DFT results

Within DFT (r2SCAN), Zr6PtSi2 [P-62m] is found to have a lattice constant a of 7.581 Å, a unit cell dimension c of 3.624 Å, a theoretical density of 7.352 g/cm³ and a mean nearest-neighbour distance of 2.800 Å.

Within DFT (r2SCAN), AsBeLi [#186] is found to have a lattice constant a of 3.854 Å and a unit cell dimension c of 6.244 Å.

defect chalcopyrite Ga₂Se₄Zn [#82] was studied in MS2, where its lattice constant a equals 5.551 Å and its unit cell dimension c equals 10.926 Å. When it is measured, a = 5.496, c = 10.99 Å (defect chalcopyrite, 298 K, structure assignment uncertain).

Ba₂Cl₂Cu₃O₄ [#139] was studied in rev-vdW-DF2, where its lattice constant a equals 5.532 Å and its unit cell dimension c equals 13.891 Å. When it is measured, a = 5.514, c = 13.824 Å (polycrystal, 298 K, XRD Rietveld refinement).

Within optB86b-vdW, Cs2HgSn3Se8 [P212121] is found to have a lattice constant a of 7.972 Å, a unit-cell edge length b of 12.567 Å and a unit cell dimension c of 18.571 Å. In experiments on Cs2HgSn3Se8 (P212121), a = 7.92, b = 12.666, c = 18.538 Å (293 K, diffraction, on the paper's own axes).

F₂MgMn₂O₈P₂ [#2] was studied in DFT (r2SCAN), where its lattice constant a equals 5.075 Å, its unit-cell edge length b equals 5.324 Å and its unit cell dimension c equals 7.199 Å.

CaO₈Zn₇ [#156] was studied in DFT (r2SCAN), where its lattice constant a equals 6.602 Å, its unit cell dimension c equals 5.250 Å, its theoretical density equals 5.243 g/cm³, its mean nearest-neighbour distance equals 1.979 Å, its shortest Zn–X distance (X in the first shell) equals 1.943 Å and its longest Zn–X distance (X = first-shell neighbor) equals 2.005 Å.

Bi₂Cr₂Ra [#139] was studied in DFT-PBEsol, where its lattice constant a equals 4.718 Å, its unit cell dimension c equals 12.63 Å, its theoretical density equals 8.839 g/cm³, its mean nearest-neighbour distance equals 2.965 Å, its shortest Bi–X distance (X in the first shell) equals 2.769 Å and its longest Bi–X distance (X = first-shell neighbor) equals 2.769 Å.

Within r2SCAN+D3(BJ), CS₂ [#64] (pressure: 4 GPa) is found to have a lattice constant a of 5.601 Å, a unit-cell edge length b of 5.021 Å, a theoretical density of 2.119 g/cm³, a mean nearest-neighbour distance of 1.548 Å and a mean first-shell distance ⟨R⟩ for the S site of 1.548 Å. Measurements on CS2 (phase not stated) at ambient pressure find a density of 1.5539 g/cm³ (157.5 K).

Within RPBE, spinel Cr₂FeS₄ [#227] is found to have a lattice constant a of 10.035 Å. In experiments on it, a = 9.966 Å (daubreeite, spinel type, 298 K, X-ray diffraction).

Within DFT (r2SCAN), S substituting for Te in AgCuAl2Te4 [I-4] (1 in 16) is found to have a lattice constant a of 6.152 Å, a unit cell dimension c of 11.98 Å, an average distance from the dopant site to its 4 nearest neighbors of 2.396 Å and a lattice volume change on a per-atom basis of -2.289 %.

Within DFT (r2SCAN), AlAsGa₂P₂ [#119] (-1.5% biaxial strain parallel to (001)) is found to have a lattice constant a of 3.853 Å, a unit cell dimension c of 16.78 Å, a theoretical density of 4.043 g/cm³, a mean nearest-neighbour distance of 2.372 Å, a shortest Ga–X distance (X in the first shell) of 2.363 Å and a longest Ga–X distance (X = first-shell neighbor) of 2.418 Å.